First-principles data

formula, symmetry, case, theory, remark, result, measured
niobium selenide (Nb2Se), "C2/m, no. 12", -, PBEsol, -, calculated E_gap 0.00 eV, -
ordered Hf0.5Ti0.5O2, "P-1, no. 2", -, r2SCAN, -, energy above the convex hull 16 meV/atom; crystal binding energy relative to isolated atoms 7.28 eV atom⁻¹; calculated density 7.40 g/cc; DFT+SOC formation energy -3.545 eV atom⁻¹, "HfTiO4 (Pbcn): density 7.21 g/cm³; HfTiO4 (orthorhombic alpha-PbO2 type, disordered, Pbcn): formation enthalpy -2034 kJ/mol (powder, 298 K, oxide-melt solution calorimetry with tabulated oxide enthalpies)"
stannite-type Cu2CdGeTe4, -, "vacancy on the Te sublattice, Δμ at the growth limit of lowest defect ΔH_f", r2SCAN+rVV10 with HSE06 band edges, further charges may be stable, defect formation enthalpy with the Fermi energy at midgap 1.82 eV, -
HfH2 on Ge(110), -, -, r2SCAN, -, areal energy density of the interface 1.02 J/m2, -
Bi2ClF5, "P21/m, no. 11", -, r2SCAN+rVV10, -, bulk modulus B_0 50 GPa, -
orthorhombic BiCrO3, -, -, r2SCAN+U, -, shear modulus 87.7 GPa; modulus of elasticity in tension 228 GPa; Poisson coefficient 0.30; calculated density 8.80 g/cc; bulk modulus B 190 GPa; universal anisotropy factor A_U 0.16, "BiCrO3 (perovskite, C2/c): density 8.715 g/cm³ (from unit-cell volume)"
magnesium cobalt oxide (MgCo2O4), "Fd-3m, no. 227", temperature: 300, r2SCAN, -, phonon thermal conductivity along the c axis at 300 K from r2SCAN Boltzmann transport calculations 64.22 W/(m K), -
Mn8O10Cl3, "P1, no. 1", -, HSE06, -, size of the largest magnetic moment inside any manganese atomic sphere 4.53 μ_B; size of the largest magnetic moment inside any chlorine atomic sphere 0.13 μ_B, -